When ilmenite-type ZnTiO3 (R-3) (+1% uniaxial strain along [0001]) is calculated with HSE06+BSE, the ground-state direct-exciton binding energy is 0.419 eV, the E_X (lowest bright state) is 4.452 eV and the refractive index at 589 nm including excitonic effects is 2.392. When CoS₂ (#205) is calculated with AM05, the V/N is 13.0 Å³/atom. Measurements on it find a volume of 14.16 Å³/atom (295 K, diffraction). We ran DFT-r2SCAN on AgMo on amorphous HfSiO4 (remark: a learned potential made the glass) and found that its vacuum WF of the gate electrode with the dielectric removed is 3.97 eV and its work of separation with slabs frozen at the interface geometry is 0.422 J/m2. When InAl₂Ga₃PAs₅ (#8) is calculated with WC, the V/N is 23.6 Å³/atom.